DFT results

ZrGeO4 (I41/a) | r²SCAN | isotropic shear modulus: 96.0 GPa | isotropic Young's modulus: 252 GPa | isotropic Poisson's ratio: 0.314 | elastic constant C11: 420 GPa | elastic constant C13: 138 GPa | elastic constant C33: 318 GPa
EuIrGe3 (I4mm, tetragonal) | r²SCAN | isotropic shear modulus: 48.0 GPa | isotropic Young's modulus: 124 GPa | isotropic Poisson's ratio: 0.297 | elastic constant C11: 176 GPa | elastic constant C12: 51.6 GPa | elastic constant C13: 72.2 GPa
Mg10Si3O14(OH)4 (Pnn2, orthorhombic) | optB88-vdW | isotropic shear modulus: 92.9 GPa | isotropic Young's modulus: 229 GPa | isotropic Poisson's ratio: 0.232 | elastic constant C11: 265 GPa | elastic constant C12: 64.7 GPa | elastic constant C13: 90.5 GPa [measured: Mg10Si3O14(OH)4 (superhydrous B, Pnnm): shear modulus = 96.99 GPa (Hill average of single-crystal elastic constants), Poisson's ratio = 0.24 (Hill average of single-crystal elastic constants)]
α-quartz-type gallium(III) arsenate (P3_121, trigonal) | BLYP | isotropic shear modulus: 22.6 GPa | isotropic Young's modulus: 55.3 GPa | isotropic Poisson's ratio: 0.225 | elastic constant C11: 53.4 GPa | elastic constant C12: 18.1 GPa | elastic constant C13: 21.9 GPa [measured: C11 = 59.32 GPa (single crystal, Brillouin spectroscopy), C12 = 21.1 GPa (single crystal, Brillouin spectroscopy)]
C15 CaAl2 (Fd-3m, cubic) | LAK | isotropic shear modulus: 48.5 GPa | isotropic Young's modulus: 117 GPa | isotropic Poisson's ratio: 0.205 | elastic constant C11: 134 GPa | elastic constant C12: 32.1 GPa | elastic constant C13: 32.1 GPa [measured: Young's modulus = 85.5 GPa (nanoindentation), C11 = 97 GPa]
CeCu2Si2 (I4/mmm, tetragonal) | vdW-DF3-opt2 | isotropic shear modulus: 75.5 GPa | isotropic Young's modulus: 187 GPa | isotropic Poisson's ratio: 0.237 | elastic constant C11: 214 GPa | elastic constant C12: 53.2 GPa | elastic constant C13: 84.7 GPa
huntite-type yttrium aluminium borate | B3LYP | isotropic shear modulus: 90.9 GPa | isotropic Young's modulus: 236 GPa | isotropic Poisson's ratio: 0.299 | elastic constant C11: 404 GPa | elastic constant C12: 202 GPa | elastic constant C13: 90.5 GPa [measured: C11 = 404.7 GPa (295 K, ultrasonic pulse-echo), C12 = 211.4 GPa (295 K, ultrasonic pulse-echo), C13 = 97.5 GPa (295 K, ultrasonic pulse-echo)]
BaMn2P2 (I4/mmm, tetragonal) | PBE0 | isotropic shear modulus: 32.8 GPa | isotropic Young's modulus: 81.5 GPa | isotropic Poisson's ratio: 0.243 | elastic constant C11: 125 GPa | elastic constant C12: 13.2 GPa | elastic constant C13: 28.3 GPa
defect stannite HgIn2Te4 | LDA | isotropic shear modulus: 16.1 GPa | isotropic Young's modulus: 41.6 GPa | isotropic Poisson's ratio: 0.288 | elastic constant C11: 46.8 GPa | elastic constant C12: 29.9 GPa | elastic constant C13: 24.2 GPa [measured: C11 = 43.1 GPa (defect stannite, single crystal, ultrasonic pulse superposition), C12 = 25.4 GPa (defect stannite, single crystal, ultrasonic pulse superposition), C13 = 21.8 GPa (defect stannite, single crystal, 77 K, ultrasonic)]
AlB2-type vanadium diboride (P6/mmm, hexagonal) | rev-vdW-DF2 | isotropic shear modulus: 244 GPa | isotropic Young's modulus: 571 GPa | isotropic Poisson's ratio: 0.170 | elastic constant C11: 687 GPa | elastic constant C12: 122 GPa | elastic constant C13: 129 GPa [measured: Young's modulus = 510 GPa]
TmPO4 (I41/amd) | r²SCAN | isotropic shear modulus: 76.1 GPa | isotropic Young's modulus: 198 GPa | isotropic Poisson's ratio: 0.299 | elastic constant C11: 309 GPa | elastic constant C12: 34.2 GPa | elastic constant C13: 107 GPa [measured: Young's modulus = 162 GPa (polycrystal, 98% dense), Poisson's ratio = 0.303 (polycrystal, 98% dense)]
perovskite potassium zinc trifluoride (Pm-3m, cubic) | rVV10 | isotropic shear modulus: 35.3 GPa | isotropic Young's modulus: 92.0 GPa | isotropic Poisson's ratio: 0.304 | elastic constant C11: 133 GPa | elastic constant C12: 51.0 GPa | elastic constant C13: 51.0 GPa [measured: shear modulus = 39.2 GPa (perovskite, 295 K, Hill average of measured single-crystal constants, ultrasonic pulse), Poisson's ratio = 0.289 (perovskite, 295 K, Hill average of measured single-crystal constants, ultrasonic pulse), C11 = 134.5 GPa, C12 = 52.7 GPa]
cubic SrTiO3 (Pm-3m) | rev-vdW-DF2 | isotropic shear modulus: 116 GPa | isotropic Young's modulus: 286 GPa | isotropic Poisson's ratio: 0.234 | elastic constant C11: 337 GPa | elastic constant C12: 101 GPa | elastic constant C13: 101 GPa [measured: shear modulus = 117 GPa (perovskite, isotropic aggregate), Young's modulus = 267 GPa, Poisson's ratio = 0.232 (bulk), C11 = 316 GPa (cubic, single crystal, 298 K, adiabatic), C12 = 100.64 GPa (cubic, single crystal, 298 K)]
half-Heusler titanium cobalt antimonide (F-43m, cubic) | r2SCAN0 | isotropic shear modulus: 76.6 GPa | isotropic Young's modulus: 169 GPa | isotropic Poisson's ratio: 0.107 | elastic constant C11: 185 GPa | elastic constant C12: 15.3 GPa | elastic constant C13: 15.3 GPa [measured: Young's modulus = 196 GPa (half-Heusler, polycrystal, PEM)]
Be2C (Fm-3m) | LAK | isotropic shear modulus: 251 GPa | isotropic Young's modulus: 539 GPa | isotropic Poisson's ratio: 0.0727 | elastic constant C11: 614 GPa | elastic constant C12: 8.3 GPa | elastic constant C13: 8.3 GPa [measured: Young's modulus = 343.23 GPa, Poisson's ratio = 0.1 (ceramic, 298 K, hot pressed, 92% dense, 90-96% pure)]
NaBH4 (P42/nmc) | r2SCAN+D3 | isotropic shear modulus: 13.8 GPa | isotropic Young's modulus: 34.9 GPa | isotropic Poisson's ratio: 0.261